First-principles data

Crystal & Space group & Case & Method & Remark & Result & measured \\
\hline
Al4SiC4 & P63mc & - & DFT (r2SCAN) & - & band gap's slope at 300 K (by thermal expansion) 0.00 meV/K; band gap's zero point shift (by thermal expansion) 1 meV; band gap's shift at 300 K (by thermal expansion) 1 meV & - \\
Na$_2$AcBiSe$_4$ & P2/m & - & hybrid DFT (HSE06) & - & calculated widest gap near the Fermi level 2.047 eV; calculated gap between filled and empty levels 2.047 eV & - \\
tetragonal BaMoO$_4$ & - & uniaxial strain ε = -1.5% along [100] & hybrid DFT (HSE06) & - & volume 16.8 Å³ per atom & unstrained BaMoO4 (I41/a): volume 16.67 Å³/atom (298 K, diffraction) \\
UCr$_{2}$Tl$_{3}$Se$_{6}$ & C2/m, no. 12 & - & r2SCAN+rVV10 & - & resistivity times mean free path along worst axis 86.0 ×10⁻¹⁶ Ω m²; spin polarisation of current 100 % & - \\
BaLaAuSeS2 & Cmcm & - & r2SCAN+rVV10 & elastically unstable & elastic constant (C11) 111 GPa; elastic constant (C12) 41.0 GPa; elastic constant (C13) 20.3 GPa; elastic constant (C22) 68.4 GPa; elastic constant (C23) 27.6 GPa; elastic constant (C33) 88.4 GPa & - \\
(100) LiSCN surface & Pnma & - & DFT (r2SCAN) & - & surface energy 0.14 J/m² & - \\
(100) V$_7$Ge surface & I4/mmm & 8.4 Å thick film & hybrid DFT (HSE06) & - & calculated band gap 0.00 eV & - \\
Nb5B2P & Fmmm & C substituting for P, 1 in 4 & r2SCAN+D3(BJ)-ATM+SOC & doubtful: it includes the strain energy of another functional's geometry & substitution energy 3.39 eV & - \\
CaB$_6$ & Pm$\bar{3}$m & - & PBE+D3 & - & elastic constant C33 452 GPa; elastic constant C44 41.1 GPa; elastic constant C66 41.1 GPa & - \\
ZnCrO$_3$ & C2/c & - & r2SCAN + spin-orbit coupling & - & spin magnetisation 0.44 T & - \\
CaPb3 & Pm-3m & - & hybrid DFT (HSE06) & - & calculated band gap 0.00 eV & band gap 0 eV (L1_2, a metal, no gap) \\
MgCoF4 & I41md & - & r2SCAN+U & - & elastic constant (C11) 214 GPa; elastic constant (C12) 22.6 GPa; elastic constant (C13) 79.7 GPa; elastic constant (C33) 203 GPa; elastic constant (C44) 46.6 GPa; elastic constant (C66) 13.9 GPa & - \\
VO$_2$ & P$\bar{1}$ & - & r2SCAN+U and HSE06 & - & strongest infrared line 662 cm-1; strongest infrared line's intensity 858 km/mol; total infrared intensity 3516 km/mol; highest polar longitudinal frequency 967 cm-1 & - \\
Si$_2$N$_2$O(100) [Cmc2$_1$] covered by LiPd(10$\bar{1}$1) [P$\bar{6}$m2] & - & - & r2SCAN+rVV10 & - & shortest distance across 1.73 Å & - \\
RbAgNpTe$_3$ & Cmcm & - & r2SCAN+rVV10 shifted to the HSE06 gap & - & refractive index at 589 nm (along a) 3.21; refractive index at 589 nm (along b) 2.70; refractive index at 589 nm (along c) 2.93 & - \\
(101) BiInTe surface & Pnma & outermost layer Te, subsurface InTe, from the bulk band edges & r2SCAN+rVV10 & - & surface ionization energy 5.19 eV & - \\
Sm3GaO6 & Cmc21 & - & DFT (r2SCAN) & - & largest Pockels coefficient 1.98 pm/V; largest n3r 16.1 pm/V; largest n3r over the permittivity along the field 1.19 pm/V & - \\
In0.5Ga0.5As/In0.875Al0.125As on InP(110) & - & - & HSE06 + spin-orbit coupling & - & electron barrier from the first layer into the second 0.064 eV; hole barrier from the first layer into the second -0.082 eV; calculated first layer's gap 0.644 eV; calculated second layer's gap 0.625 eV & - \\
RbPb$_2$IO$_6$ & P2$_1$/c & - & DFT (r2SCAN) & - & mean Bader basin volume (Rb) 24.3 Å³; mean Bader basin volume (Pb) 23.3 Å³; mean Bader basin volume (I) 8.6 Å³; mean Bader basin volume (O) 14.7 Å³ & - \\
Y$_2$MgSnN & P4/mmm & - & DFT (r2SCAN) & - & electrons per atom (filled shells, N 2p) 4.4; band centre from the Fermi level (filled shells, N 2p) -4.28 eV & - \\
Cu3As & Cmcm & - & DFT (r2SCAN) & - & shear modulus 37 GPa; Young's modulus 101 GPa & - \\
rhombohedral BN & - & - & r2SCAN+rVV10 & - & rms displacement along one axis at 298 K (B) 0.079 Å; rms displacement along one axis at 298 K (N) 0.084 Å & - \\
Ca2ZnGe2O7 & P-421m & holes & HSE06 + spin-orbit coupling & - & highest power factor over relaxation time (300 K) 15 ×10¹⁰ W/(m K² s); highest power factor over relaxation time (600 K) 18 ×10¹⁰ W/(m K² s); highest power factor over relaxation time (900 K) 18 ×10¹⁰ W/(m K² s) & - \\
Zr$_2$Au$_3$ & P4/nmm & - & DFT (r2SCAN) & - & states at the Fermi level 0.41 per eV per atom & - \\